Compound; Space group; System; Method; Remark; Result; measured
Ti2Nb2C3; C2/m; -; DFT-r2SCAN; -; "Fermi-level DOS projected onto Ti 3d orbitals (per eV per Ti atom) 0.37; Fermi-level DOS projected onto Nb 4d orbitals (per eV per Nb atom) 0.60; Fermi-level DOS projected onto C 2p orbitals (per eV per C atom) 0.070"; -
HoCuS2; Pnma; Cu vacancy defect; r2SCAN with HSE06 band edges; 4f levels left out; "(0/-) level relative to the valence band maximum 0.05 eV; (0/-) level's depth below the conduction band minimum 2.58 eV"; -
Al6AsP5; P31m; -; r2SCAN+rVV10; -; "modulus of rigidity (G) 48 GPa; Young's modulus E 123 GPa"; -
LiLaPdSn; F-43m; -; DFT-r2SCAN; -; formation enthalpy -0.80 eV atom⁻¹; -
La2Zn2Al4SiGe; Amm2; -; rev-vdW-DF2; -; formation enthalpy -0.45 eV atom⁻¹; -
Zr2Zn3Sn; Fmmm; -; DFT-r2SCAN; -; "Zr 4d electron count per atom (filled states) 3.6; centroid of the occupied Zr 4d PDOS (E_F = 0) -1.99 eV; Zn 3d electron count per atom (filled states) 9.9; centroid of the occupied Zn 3d PDOS (E_F = 0) -7.60 eV; Sn 5s electron count per atom (filled states) 1.4; centroid of the occupied Sn 5s PDOS (E_F = 0) -8.50 eV"; -
hexagonal La2O3; P-3m1; -; DFT-r2SCAN; -; formation enthalpy -3.68 eV atom⁻¹; formation enthalpy -1792 kJ/mol (powder, 298.15 K, assessed combustion and solution calorimetry)
Mo2Ga2C; P63/mmc; -; DFT-PBEsol; -; "density of states within about 0.2 eV of the Fermi energy 0.394 states/eV per atom; polycrystalline shear modulus in the Voigt-Reuss-Hill approximation 92.24 GPa; VRH Young's modulus 234.2 GPa; C11 270.4 GPa; C12 77.36 GPa; C13 122.8 GPa"; -
Nb5VRh2; P-4m2; -; DFT-r2SCAN; -; "minimum niobium–vanadium bond distance d_min 2.53 angstrom; minimum Nb–Nb interatomic distance 2.54 angstrom; minimum niobium–rhodium bond distance d_min 2.82 angstrom"; -
NaCaMgAlS4; Pc; -; DFT-r2SCAN; -; formation enthalpy -1.67 eV atom⁻¹; -
Mo3B2(100) (P4/mbm)/Bi2Te2Se(0001) (R-3m) junction; -; -; r2SCAN+rVV10; -; shortest film–substrate distance 2.35 angstrom; -
Tl3ThCl7; Cm; -; DFT-HSE06; -; calculated E_gap 4.76 eV; -
RbBeCrS3; Cmcm; -; DFT-r2SCAN; -; "minimum beryllium–sulfur bond distance d_min 2.08 angstrom; minimum chromium–sulfur bond distance d_min 2.43 angstrom; minimum rubidium–sulfur bond distance d_min 3.32 angstrom"; -
Zr2NiAs2; P6_3/mmc; -; DFT-r2SCAN; -; "modulus of rigidity (G) 73 GPa; Young's modulus E 189 GPa"; -
CaHf2Zn9; R-3m; -; DFT-r2SCAN; -; "stiffness matrix element C11 174 GPa; stiffness matrix element C12 60.8 GPa; stiffness matrix element C13 56.8 GPa; stiffness matrix element C33 174 GPa; stiffness matrix element C44 57.4 GPa; stiffness matrix element C14 -3.2 GPa"; -
Mo2Ir3B5; Imm2; -; DFT-r2SCAN; -; "lightness in the CIE L*a*b* color space 78; color coordinate a* 1; colour coordinate b* 0.00; C*_ab 1"; -
MgFeCrO4; Imma; -; r2SCAN+U; -; "stiffness matrix element C11 300 GPa; stiffness matrix element C12 95.5 GPa; stiffness matrix element C13 144 GPa; stiffness matrix element C22 309 GPa; stiffness matrix element C23 144 GPa; stiffness matrix element C33 242 GPa"; -
Sc8GeP3Te4; R-3m; -; DFT-r2SCAN; -; volume per atom 22.3 Å³/atom; -
Rb4B6Sb11; F23; temperature: 300; DFT-r2SCAN; -; "four-phonon scattering rate of heat-carrying phonons normalized to their total rate at room temperature (Boltzmann equation, r2SCAN functional) 5.0 %; mean free path above which phonons carry half of the heat at room temperature (Boltzmann transport, r²SCAN) 25.8 nm"; -
Sn0.762Pt0.238Se2; P-3m1; random mixed crystal; r2SCAN+rVV10; -; volume per atom 25.4 Å³/atom; -
NbNi5Zn4; P4/mmm; -; DFT-r2SCAN; -; formation enthalpy -0.24 eV atom⁻¹; -
Na2CdSnS4; I-4; electrons in the conduction band; HSE06+SOC; -; "S at carrier concentration 1e+18 cm⁻³ and T = 600 K -437 uV/K; S at carrier concentration 1e+19 cm⁻³ and T = 600 K -244 uV/K; S at carrier concentration 1e+20 cm⁻³ and T = 600 K -89 uV/K"; -
KTlO; C2/m; [100] axis strained uniaxially by -0.8%; DFT-r2SCAN; -; effective mass of electrons 0.41 m0; -
LaY4Mg5; P4/mmm; -; DFT-r2SCAN; -; "logarithmic derivative of the magnetic moment with respect to volume 1.75; modulus of hydrostatic compression 40.9 GPa"; -
Rb2Ag3Cl5; C2/m; -; r2SCAN+rVV10 shifted to the HSE06 gap; -; "refractive index n for 589 nm light polarised at 11° to the c axis 1.85; n (E ∥ b, λ = 589 nm) 1.86; n(589 nm) at 33° from the a axis 1.86"; -
Mg(0001)/diamond-structured C(110) interface; -; -; r2SCAN+rVV10; this method failed its lab check; "W_sep 3.10 J/m^2; work of adhesion (capped at twice the metal surface energy) 1.33 J/m^2; equilibrium contact angle 0 degrees"; -
Na3Sn2ClF6; R-3c; -; r2SCAN+D4; -; formation enthalpy -2.60 eV atom⁻¹; -
La2ScZrP4; P2/m; -; DFT-PBEsol; -; bulk modulus 99 GPa; -
Sc2HfIr5B2; P4/mbm; -; DFT-r2SCAN; -; "reflection dip wavelength λ_dip 490 nm; reflectivity at the dip wavelength 46 %"; -
PuSbI6; C2; -; DFT-HSE06; -; calculated E_gap 2.62 eV; -
NbNi3; Pmmn; -2% uniaxial strain along [100]; DFT-r2SCAN; -; "longest Ni–X distance (X = first-shell neighbor) 2.719 angstrom; mean ε_trans 0.598 %"; -
BaSr2O3; P-3m1; O vacancy, site 2d at 1/3 2/3 0.82; r2SCAN with HSE06 band edges; further charges may be stable; luminescence band width at room temperature for capture of a hole by the defect with charge +1 0.48 eV; -